Formula	Space group	Case	Method	Remark	Result	measured
Ca<sub>4</sub>Ti<sub>3</sub>GeO<sub>12</sub>	P2<sub>1</sub>/c, No. 14	-	DFT (r2SCAN)	-	ε<sub>inf</sub> 5.17; lowest zone-centre optical mode frequency 110 cm^-1; maximum phonon frequency ω<sub>max</sub> at Γ (with NAC) 822 cm^-1; mean polar phonon frequency 161 cm^-1	-
Cs<sub>2</sub>PdF<sub>4</sub>	I4/mmm, No. 139	-	r2SCAN+rVV10	-	G 8 GPa; elastic modulus (E) 22 GPa	-
Ba<sub>2</sub>SrZr<sub>3</sub>O<sub>9</sub>	P4/mmm, No. 123	-	rigid-ion Morse (force field)	-	arithmetic mean of the Voigt and Reuss shear moduli 102.5 GPa; isotropic Young's modulus in the Voigt–Reuss–Hill (VRH) scheme 258.5 GPa; elastic modulus C<sub>11</sub> 383.1 GPa; elastic modulus C<sub>12</sub> 80.09 GPa; elastic modulus C<sub>13</sub> 79.12 GPa; elastic modulus C<sub>33</sub> 383.6 GPa	-
OsPS	P21/c	-	DFT (r2SCAN)	-	static ε<sub>r</sub> 21	-
InGaAlSb3	Imm2	-	DFT-PBEsol	-	ΔH<sub>f</sub> -0.1 eV/atom	-
Ba<sub>2</sub>MgF<sub>6</sub>	P-3m1, No. 164	-	hybrid DFT (HSE06)	-	ΔH<sub>f</sub> -3.9 eV/atom	-
Ta<sub>2</sub>TcRu	Fm-3m, No. 225	-	time-dependent LDA	-	main EELS peak energy (TDDFT) 24.8 eV	-
Hg<sub>4</sub>AsCl<sub>4</sub>	C2/m, No. 12	-	r2SCAN+rVV10	-	crystallographic density D<sub>x</sub> 7.01 g/cm³; formation energy with respect to competing phases 37 meV atom⁻¹; cohesion energy 1.88 eV/atom	-
CdAl<sub>2</sub>Te<sub>4</sub>	P3m1, No. 156	-	vdW-DF3-opt2	-	crystallographic density D<sub>x</sub> 5.08 g/cm³; formation energy with respect to competing phases 93 meV atom⁻¹	CdAl2Te4 (tetragonal): density = 5.1 g/cm³
BiSbSeTe2	Pm	sheet, 1 layer	DFT (r2SCAN)	-	effective mass of electrons 0.13 m0	-
Ag<sub>2</sub>NiFeO<sub>4</sub>	C2/m, No. 12	-	r2SCAN+U	-	ΔH<sub>f</sub> -1.0 eV/atom	-
Pr2O2Se	P-3m1	no spin	DFT-PBE	-	volume per atom 20 Å^3/atom	Pr2O2Se (P-3m1): volume = 19.66 Å³/atom (diffraction)
Sc<sub>2</sub>GaN<sub>3</sub>	P-3m1, No. 164	-	DFT-PBEsol	-	lowest zone-center optical phonon frequency (negative if imaginary) 115.7 cm^-1; mean κ<sub>lat</sub> (T = 300 K) 10.61 W/m-K; phonon thermal conductivity perpendicular to the c-axis at 300 K 12.01 W/m-K; average lattice thermal conductivity of the isotopically pure crystal at 300 K 10.66 W/m-K	-
zircon-type HfSiO<sub>4</sub>	-	6 GPa	WC	doubtful	hole conductivity effective mass (directional harmonic mean) 2.148 m0	-
Na2C2O4	P-1	-	PBE0	-	ΔH<sub>f</sub> -1.6 eV/atom	Na2C2O4 (P21/c): formation enthalpy = -1323 kJ/mol, or -1.714 eV/atom (powder, 298.15 K, solution calorimetry)
ScTe	P4/nmm, No. 129	-	linear response in PBEsol	-	electron-phonon interaction constant λ 0.43	-
La3Y5Mg5Zn2	I4mm	-	DFT (r2SCAN)	-	crystallographic density D<sub>x</sub> 4.42 g/cm³; formation energy with respect to competing phases 18 meV atom⁻¹; cohesion energy 3.09 eV/atom; electronic density of states at the Fermi level N(E<sub>F</sub>) 0.90 per eV per atom	-
rocksalt HfN	-	+3% uniaxial strain parallel to [001]	DFT-PBEsol	-	crystallographic density D<sub>x</sub> 13.72 g/cm³; mean NN distance 2.241 Å; shortest N–neighbor distance in the first coordination shell 2.241 Å; longest N bond length in the first coordination shell 2.318 Å; average transverse strain -0.421 %	unstrained HfN (cubic, Fm-3m): density = 13.9 g/cm³
rocksalt CdO	-	-0.75% (111) biaxial strain	DFT-PBEsol	-	lowest zone-center optical phonon frequency (negative if imaginary) 256.7 cm^-1	-
LiNbN<sub>2</sub>	Pnma, No. 62	-	DFT (r2SCAN)	-	crystallographic density D<sub>x</sub> 4.50 g/cm³; cohesion energy 5.54 eV/atom	-
Cu2CrVO4	P2/m	-	r2SCAN+U	-	volume per atom 11 Å^3/atom	-
Sn<sub>4</sub>Se<sub>3</sub>S<sub>5</sub>	Cm, No. 8	nanosheet, layer number N = 1	PET-OMat-S+D3(BJ) (machine-learned potential)	-	cleavage energy E<sub>cl</sub> 0.3 J/m^2	-
beta-PbO	-	-	DFT-PBEsol	-	static ε<sub>r</sub> 55	static permittivity = 25.9 (β-PbO massicot, orthorhombic)
KMn<sub>2</sub>H<sub>5</sub>	P321, No. 150	-	DFT (r2SCAN)	-	net spin moment 0.0 μ_B/atom	-